First-principles data

GGA-PBE gives cubic Sc₄Pt₇Al₆ (space group Im3̄m, no. 229) a V/N of 16.7 A^3/atom.

GGA-PBEsol predicts that Laves phase RbBi₂ has a V/N of 35.6 A^3/atom.

r2SCAN+U predicts that triclinic FeCrVO₇ (space group P1, no. 1) has a V/N of 13.5 A^3/atom.

r2SCAN+rVV10 predicts that K4Na2S3 (space group Ama2) has a V/N of 26.3 A^3/atom.

GGA-PBEsol predicts that orthorhombic NbPt₂ (space group Immm, no. 71) has a V/N of 15.5 A^3/atom. When NbPt2 (Immm) is measured, the volume is 15.60 Å³/atom (diffraction).

r²SCAN predicts that hexagonal NaPtP (space group P6̄m2, no. 187) has a V/N of 20.0 A^3/atom.

GGA-PBE gives orthorhombic BaH₂ (space group Pnma, no. 62) a V/N of 18.5 A^3/atom. In the lab, BaH2 (Pnma) shows a volume of 18.54 Å³/atom (diffraction).

r2SCAN+rVV10 gives rhombohedral Li₂BC (space group R3̄m, no. 166) a V/N of 10.0 A^3/atom.

PET-OMAD-S (machine-learned potential) predicts that rock-salt TaC (P = 4 GPa) has a V/N of 10.8 A^3/atom. When TaC (Fm-3m) at ambient pressure is measured, the volume is 11.04 Å³/atom (diffraction).

HSE06 predicts that orthorhombic PtSnS (space group Pca2₁, no. 29) has a V/N of 19.2 A^3/atom.

r2SCAN+U gives hexagonal Ba₂CrTcO₆ (space group P6₃mc, no. 186) a V/N of 13.4 A^3/atom.

GGA-PBEsol gives calcite CaCO₃ (space group R3̄c, no. 167) a V/N of 12.2 A^3/atom. Measurements on it find a volume of 12.20 Å³/atom (diffraction).

r2SCAN+rVV10 predicts that triclinic KHSO₄·H₂O (space group P1, no. 1) has a V/N of 12.6 A^3/atom.

r²SCAN predicts that TiSiS (space group P4/nmm) has a V/N of 14.9 A^3/atom.

r2SCAN+rVV10 predicts that FeI3 (space group C2/m) has a V/N of 34.7 A^3/atom.

PET-OMAD-S (machine-learned potential) gives BeHgS2 (space group P-4m2) a V/N of 19.0 A^3/atom.

r2SCAN+D4 predicts that monoclinic YBiO₂Cl₂ (space group P2₁/m, no. 11) has a V/N of 18.4 A^3/atom.

r²SCAN predicts that CsLaCdTe3 (space group Cmcm) has a V/N of 41.0 A^3/atom. Experiment gives it a volume of 39.28 Å³/atom (293 K, diffraction).

r²SCAN predicts that orthorhombic perovskite CdSnO₃ has a V/N of 12.1 A^3/atom.

r²SCAN predicts that tetragonal Th₂In (space group I4/mcm, no. 140) has a V/N of 30.8 A^3/atom.

PET-OMAD-S (machine-learned potential) predicts that hcp Lu has a V/N of 27.0 A^3/atom. In experiments on it, the volume is 29.69 Å³/atom (diffraction).

GGA-PBEsol predicts that marcasite-type RuP₂ (space group Pnnm, no. 58) has a V/N of 14.3 A^3/atom. As measured, RuP2 (Pnnm) has a volume of 14.42 Å³/atom (diffraction).

r²SCAN predicts that hexagonal Ti₅BSb₃ (space group P6₃/mcm, no. 193) has a V/N of 16.8 A^3/atom.

r2SCAN+U gives cubic Cs₂CaCeI₆ (space group Fm3̄m, no. 225) a V/N of 49.8 A^3/atom.